DFT results

- Sr4Te3S (P2/c): r2SCAN+rVV10 modulus of elasticity in shear 25.6 GPa, Young's modulus 63.2 GPa, Poisson's ratio 0.24, mass per unit volume 4.60 g/cm³, B 39.8 GPa, universal anisotropy 0.83
- Au₅Ga₂Ge₂ (C2/m, #12): r2SCAN magnitude of the Ge quadrupole coupling constant 27.2 MHz, position of the highest-frequency peak in the germanium NQR spectrum 4.53 MHz
- NbCo₂NiSi₅ (P3m1, #156): r2SCAN+rVV10 density of states within about 0.2 eV of the Fermi energy 0.217 states/eV per atom
- TaSBr (F-43m, #216): r2SCAN saturation magnetisation μ_0M_s 0.086 T
- CaSc2S4 (Pnma), Sc on Ca's site, in the growth that favours it most: r2SCAN with HSE06 band edges ΔE_f(q = +1) with the Fermi energy at the VBM -0.96 eV, ΔE_f(q = 0) with the Fermi energy at the VBM 0.97 eV, ΔE_f(q = -1) with the Fermi energy at the VBM 3.79 eV
- ZrFeCoP2 (I-4m2): r2SCAN formation energy -0.8 eV per atom
- Na2HfGe2O7 (P-1): r2SCAN shifted to the HSE06 gap refractive index n at 16° from [010] (λ = 589 nm) 1.72, refractive index n for 589 nm light polarised at 28° to the c axis 1.74, real part of the refractive index at 589 nm with the electric field 29° off the a axis 1.76
- Rb₂Sn₂O₃ (R-3m, #166), conduction electrons: HSE06 + SOC maximum S²σ/τ at room temperature 4.1 ×10¹⁰ W/(m K² s), maximum S²σ/τ at 600 K 15 ×10¹⁰ W/(m K² s), maximum S²σ/τ at 900 K 32 ×10¹⁰ W/(m K² s)
- Tl₃LuCd₄Zn₆Mn₂Sc₂S₁₈ (P-3m1, #164): r2SCAN volume 22 A^3/atom
- RbTlMo₂O₈ (P-3m1, #164): r2SCAN distance to the convex hull 17 meV/atom, cohesion energy 4.95 eV per atom, mass per unit volume 4.33 g/cm³, formation energy with SOC -1.871 eV per atom
- SrLu2O4 (Pnma): r2SCAN mass per unit volume 8.50 g/cm³, formation energy ΔE_cp relative to the most competing phases -27 meV/atom, cohesion energy 6.71 eV per atom
- ZrNi₂Ga–6H-SiC (0001) interface: r2SCAN interface energy per unit area 1.43 J/m2
- AgInGa₄Te₈ (C2, #5), for T = 300 K: r2SCAN+rVV10 κ_lat 2.6 W/m-K, lattice thermal conductivity without isotope scattering 2.6 W/m-K, κ_ph with boundary scattering for 100 nm grains 1.4 W/m-K, phonon thermal diffusivity 2.0 mm²/s, volumetric heat capacity at constant volume 1.27 MJ/(m³ K), heat-capacity-weighted mean anharmonic linewidth relative to frequency (%) 1.2
- Lu11Y5O24 (P1): r2SCAN modulus of elasticity in shear 71.7 GPa, Young's modulus 187 GPa, Poisson's ratio 0.30, mass per unit volume 8.04 g/cm³, B 159 GPa, universal anisotropy 0.09
- film of WSi₂ (001) (I4/mmm) on PtS (101) (P4₂/mmc): r2SCAN+rVV10 with HSE06 band edges (remark: this method failed a lab check: a barrier's change between two metals on one substrate) n-SBH 0.95 eV, p-SBH 0.62 eV
- ordered Ta₁.₅Nb₁.₅Sb (Pmm2, #25): r2SCAN formation energy -0.3 eV per atom
- C3H4AgN3 (Pna21): r2SCAN+rVV10 silver electric field gradient (V_zz) 23.9 ×10²¹ V/m², silver electric field gradient (EFG) asymmetry parameter 0.10
- La₂Pd₄CuAl₃ (P-4m2, #115): r2SCAN modulus of elasticity in shear 19.6 GPa, Young's modulus 55.3 GPa, Poisson's ratio 0.41, mass per unit volume 7.25 g/cm³, B 103 GPa, universal anisotropy 1.1
- hexaindium heptasulfide (In₆S₇) (P2₁/m, #11), at the r2SCAN geometry: CAM-B3LYP computed minimum direct band gap 3.27 eV; vs expt.: band gap = 0.64 eV (single crystal, electrical conductivity and Hall coefficient against temperature)
- TiOsGe (Ima2, #46), 189Os nuclear gamma resonance (NGR) spectrum: r2SCAN ⟨δ⟩ relative to a ¹⁸⁹Ir Mössbauer source 0.26 mm/s
- LiTl₂VO₄ (Cmc2₁, #36): r2SCAN shifted to the HSE06 gap n_a(589 nm) 2.22, real part of the refractive index for E ∥ b at 589 nm 2.26, index of refraction for c-polarized light (589 nm) 2.27
- Li₂CdZrF₈ (I-4, #82): r2SCAN (remark: without LO-TO splitting) highest phonon wavenumber at q = 0 (without LO–TO splitting) 525 cm-1
- CaBr2·6H2O (P321): r2SCAN+rVV10 average vibrational frequency of the calcium atoms 196 cm-1, average vibrational frequency of the oxygen atoms 379 cm-1, average vibrational frequency of the hydrogen atoms 1638 cm-1, average vibrational frequency of the bromine atoms 83 cm-1
- TlMnInCl₄ (P2₁/m, #11): r2SCAN+U+rVV10 shifted to the HSE06 gap zero-frequency electronic refractive index 1.99, ion-clamped dielectric constant 3.97, 589 nm refractive index 2.06, double refraction at long wavelengths 0.074, double refraction for 589 nm light 0.083, Abbe number V_d 19
- Na₃InV₂O₈ (C2/m, #12): r2SCAN shifted to the HSE06 gap real part of the refractive index for E ∥ b at 589 nm 1.89, refractive index n for 589 nm light polarised at 41° to the c axis 1.90, real part of the refractive index at 589 nm with the electric field 42° off the a axis 1.94
- Cd2Hg3S3Se2 (Imm2): TASK computed band gap E_g 0.8 eV
- LaMgAlS₄ (Imma, #74): r2SCAN volume 23 A^3/atom
- SrSnGeO₅ (C2/c, #15): HSE06 computed minimum direct band gap 4.38 eV, computed band-gap energy (incl. SOC) 4.32 eV
- Li3CeSc2Te6 (C2/m): r2SCAN+rVV10 shifted to the HSE06 gap zero-frequency electronic refractive index 2.75, ion-clamped dielectric constant 7.59, 589 nm refractive index 3.08, double refraction at long wavelengths 0.159, double refraction for 589 nm light 0.272, threshold energy for direct absorption of 1 per micrometer 2.65 eV
- CoSnCl5F (P1), at 0.5 GPa: PET-OMat-S (machine-learned potential) volume 22 A^3/atom
- Nb₇MoCo₈Sn₈ (110) (F-43m, #216), without spin polarization: r2SCAN E_surf 2.1 J/m2
- TlZnAsO₄ (P2₁, #4): r2SCAN stiffness coefficient c44 20.7 GPa, stiffness coefficient c55 18.5 GPa, stiffness coefficient c66 14.4 GPa, stiffness coefficient c15 -3.1 GPa, stiffness coefficient c25 2.5 GPa, stiffness coefficient c35 -2.0 GPa